1. ordered In0.2Al0.8N (#119): r²SCAN lowest optical phonon frequency at Γ (imaginary shown as negative) 121.4 cm⁻¹, one-third of the trace of the high-frequency dielectric tensor 4.772, directionally averaged long-wavelength refractive index 2.184, birefringence (n_e − n_o) 0.016; vs experiment: In0.2Al0.8N (alloy, P63mc): electronic permittivity 4.57 (film, in the basal plane, 300 K, spectroscopic ellipsometry), size of the birefringence 0.068 (film, at 413 nm, optically positive, spectroscopic ellipsometry)
2. BaCo6Ga12 (R-3m): r²SCAN average volume per atom 15 Å³/atom
3. Ag3BiSe4 (I-42m): HSE (remark: without LO-TO splitting) highest Γ-point phonon frequency 197 cm⁻¹
4. ordered AlP0.2Sb0.8 (#82): GGA-PBEsol (remark: doubtful) conduction-band effective mass 0.33 mₑ
5. NaSH·H2O (C2/m): HSE calculated min. direct gap 4.82 eV, calculated band gap with SOC 4.78 eV
6. NaCaOF (#123), (001) slab: r²SCAN surface energy γ 0.5 J m⁻²
7. Ti5TaCo6 (Cmmm): r²SCAN tantalum electric field gradient (V_zz) -1.23 ×10²¹ V/m², η_Q(Ta) 0.50, absolute value of the nuclear quadrupole coupling constant of tantalum 94.6 MHz, position of the highest-frequency peak in the tantalum NQR spectrum 19.8 MHz
8. molybdenum sesquioxide (#167): r²SCAN wavenumber of the lowest optical phonon at the Γ point 237 cm⁻¹, highest Γ-point phonon frequency without LO–TO splitting 721 cm⁻¹
9. NaLuPo2 (#166): r²SCAN (remark: without LO-TO splitting) highest Γ-point phonon frequency 148 cm⁻¹
10. Hf2NbTe6, neutral Te monovacancy (V_Te) (next to 1 Hf and 2 Nb) in a sheet, 27-atom simulation cell, with respect to the elemental phases: optB88-vdW (remark: doubtful: it includes the strain energy of another functional's geometry) energy of formation 2.0 eV
11. Ti2NbCu (#225): r²SCAN+SOC near-Fermi-level density of states (DOS, window half-width ≈ 0.2 eV) 0.898 states/eV per atom, avg. Fermi velocity v_F 2.740 10⁵ m/s
12. RuI2Br (#40): r²SCAN+rVV10 absolute value of the spin moment μ_S at the Ru site (SOC included) 0.70 μB, spin contribution to the total magnetic moment with SOC 0.97 μB per formula unit
13. YTa3N6 (#11), N monovacancy (V_N), 2e (0.47, 0.25, 0.1), μ_i from equilibrium with the host's decomposition phases: r²SCAN with HSE06 band edges (remark: further charges may be stable) E_form (E_F at midgap) -1.59 eV
14. ordered NbSe1.5S0.5 (#164): r²SCAN+rVV10 net spin moment 0.0 μB/atom
15. Ca5LaGa6 (#65): r²SCAN D(E_F) 0.48 per eV per atom
16. CaPH (#11): r²SCAN shifted to the HSE06 gap static refractive index n(0) 2.51, high-frequency dielectric constant 6.30, 589 nm refractive index 2.79, long-wavelength Δn 0.054, optical birefringence at 589 nm 0.112, absorption threshold for vertical transitions at α = 1 μm⁻¹ 2.64 eV
17. Rb3GaO3 (#12): r²SCAN frequency of the highest polar LO mode 644 cm⁻¹
18. HgB12H12 (#15): r²SCAN shifted to the HSE06 gap absorption threshold for vertical transitions at α = 1 μm⁻¹ 3.61 eV, calculated optical absorption onset relative to E_g 0.04 eV, absorption threshold for vertical transitions at α = 10 μm⁻¹ 4.05 eV, absorption coefficient at 589 nm from direct transitions 0.00 per μm, ideal solar cell efficiency η (thickness L = 0.5 μm, direct absorption) 0.9 %
19. Ca2Au2Hg3 (#65): r²SCAN bare Drude plasma energy 4.73 eV, minimum unscreened ħω_p over polarizations 4.39 eV, lowest plasmon energy 8.79 eV, localised surface plasmon Q factor (−ε_1/ε_2) for 633 nm light 0.69, fraction of incident sunlight absorbed by an opaque specimen 32 %, visible light transmission (VLT) through a 10 nm film 28 %
20. SrPtSb-type BaPtAs: r²SCAN+rVV10 As 4p orbital occupancy per atom 4.1, As 4p-band center vs. E_F (occupied states) -2.89 eV
21. Li4YSc3Te8 (#12): HSE mass density 5.042 g/cm³, mean nearest-neighbour (NN) spacing 2.928 Å, lattice constant a 13.80 Å, b lattice parameter 8.376 Å, cell length c 10.00 Å, conventional unit-cell parameter β 133.6 °
22. Ca4Bi2O9 (#165): r²SCAN high-frequency dielectric constant 4.05, ionic contribution to the dielectric constant 7.01, optical refractive index 2.01, birefringence δ 0.032, normal-incidence reflectance below the band gap 0.113, electronic polarizability volume 26.1 Å³ per formula unit
23. NiSO4 (Pmn21): r²SCAN+U highest lattice vibrational frequency 1313 cm⁻¹, zone-center wavenumber ν_LO of the highest longitudinal mode 1308 cm⁻¹, phonon band centre 503 cm⁻¹, Debye temperature from the mean phonon frequency 965 K, widest phononic band gap 265 cm⁻¹, E_ZPE 93.6 meV per atom
24. zinc fluorotitanate (#225): GGA-PBEsol (remark: without LO-TO splitting) highest Γ-point phonon frequency 670 cm⁻¹
25. C30H40CoN6 (#2): HSE calculated min. direct gap 3.83 eV
26. C13H16N2S (#2): r²SCAN+rVV10 valence-band separation E_v1 − E_v2 0.06 eV
27. NaGaSe2 (I-42d): GGA-PBEsol average volume per atom 26 Å³/atom
28. Y2Pd2In (#127): r²SCAN bulk modulus 92 GPa
29. Yb(H2PO2)3 (#12): r²SCAN+rVV10 formation energy relative to the convex hull 62 meV per atom, crystal binding energy relative to isolated atoms 4.29 eV per atom, mass density 3.15 g/cm³, formation energy with SOC -1.546 eV per atom
30. Ru4Al3P (#47): r²SCAN small-sphere absorption in water over the 400–700 nm range 11 μm²/μm³, small-sphere absorption in water over the 700–1350 nm range 13 μm²/μm³
31. zinc dichloride, atomically thin sheet, -0.75% equibiaxial in-plane strain: LDA ionization potential 7.8 eV
32. Pd5AgGe2 (#71): r²SCAN real part of the dielectric function at 633 nm -5.7, imaginary permittivity ε″ at 633 nm 18